Computed values

Formula  Space group  Case  Method  Remark  ω_max(Γ) [cm^-1]  lab value
NaKH2  R3m  -  GGA-PBEsol  without LO-TO splitting  875  -
Br₄K₂Pt  P4/mmm, tetragonal  -  GGA-PBEsol  without LO-TO splitting  235  highest zone-centre phonon 232 cm⁻¹ (powder, far-infrared transmission)
BiI2Br  C2/m  -  r²SCAN+rVV10  without LO-TO splitting  151  -
Al₄As₄GaP  Imm2, orthorhombic  -  r²SCAN  without LO-TO splitting  430  -
HfSnPt3Se10  P3m1  at 1.5 GPa  rVV10  without LO-TO splitting  239  -
AlSnSe3  P-31m  on the lattice of InSnSe3  LDA  without LO-TO splitting  297  -
AlNbO4  P2/c  -  r²SCAN  without LO-TO splitting  847  -
CoO₃Zn  C2/c, monoclinic  -  r²SCAN+U  without LO-TO splitting  723  -
CO₂-III  Cmce, orthorhombic  -  rev-vdW-DF2  without LO-TO splitting  2349  CO2 (alpha-CO2 (cubic), Pa-3): highest zone-centre phonon 2344 cm⁻¹ (film, 65 K, infrared transmission spectroscopy)
3C-CSi  -  -  optB88-vdW  without LO-TO splitting  774  highest zone-centre phonon 797.5 cm⁻¹ (3C (zinc blende), 292 K, FTIR reflectance)
BiO₈Sc₂W  Cmmm, orthorhombic  -  r²SCAN  has imaginary modes; without LO-TO splitting  826  -
Ga₅S₄Se  Immm, orthorhombic  -  PET-OMAD-S (machine-learned potential)  without LO-TO splitting  213  -
Bi₁₄O₂₄S  Cm, monoclinic  -  HSE  without LO-TO splitting  1136  -
B₂Na₄O₅  C2/c, monoclinic  -  r²SCAN  without LO-TO splitting  1387  -
Br₂HY  P6₃/mmc, hexagonal  -  vdW-DF-C09  without LO-TO splitting  1174  -
MgVP4O12  C2/c  -  r²SCAN+U  without LO-TO splitting  1346  -
Dy₂S₄Zn  Pnma, orthorhombic  -  r²SCAN  without LO-TO splitting  367  -
Ir2RhCo4Ni  P4/mmm  -  r²SCAN  doubtful; without LO-TO splitting  255  -
AsB₆N₂P₂Sb  P1, triclinic  -  GGA-PBEsol  without LO-TO splitting  1311  -
As₃Ga₃InSb  Amm2, orthorhombic  -  r²SCAN  without LO-TO splitting  251  -
CHfSiSn  P3m1, trigonal  on the lattice of GeSiCSn  MACE-MPA-0 (machine-learned potential)  without LO-TO splitting  607  -
B₄N₃P  Cm, monoclinic  -  GGA-PBEsol  without LO-TO splitting  1057  -
Na3CrH6  R-3  -  vdW-DF-cx  without LO-TO splitting  1652  -
O₂Se₂SnSr₂  C2/m, monoclinic  -  r²SCAN  without LO-TO splitting  582  -
Co₂Si₂Y  I4/mmm, tetragonal  on the lattice of CaCo2Si2  GGA-PBEsol  without LO-TO splitting  396  -
Br₃Rb  P1̄, triclinic  on the lattice of KBr3  HSE  without LO-TO splitting  171  -
Pd₈Sn₃  C2/m, monoclinic  -  r²SCAN  without LO-TO splitting  198  -
FSb₃Sr₅  I4/mcm, tetragonal  -  r²SCAN+rVV10  without LO-TO splitting  278  -
O₃W  Pbcm, orthorhombic  -  GGA-PBEsol  without LO-TO splitting  1038  -
CaCl₄K₂  C2/m, monoclinic  +2% biaxial strain in the (010) plane, other dimensions held  r²SCAN  without LO-TO splitting  235  -
Sn2As2STe4  P-3m1  on the lattice of Sn2Sb2STe4  r²SCAN+rVV10  without LO-TO splitting  195  -
Ga2BiSbO8  Cmmm  -  MACE-MPA-0 (machine-learned potential)  without LO-TO splitting  692  -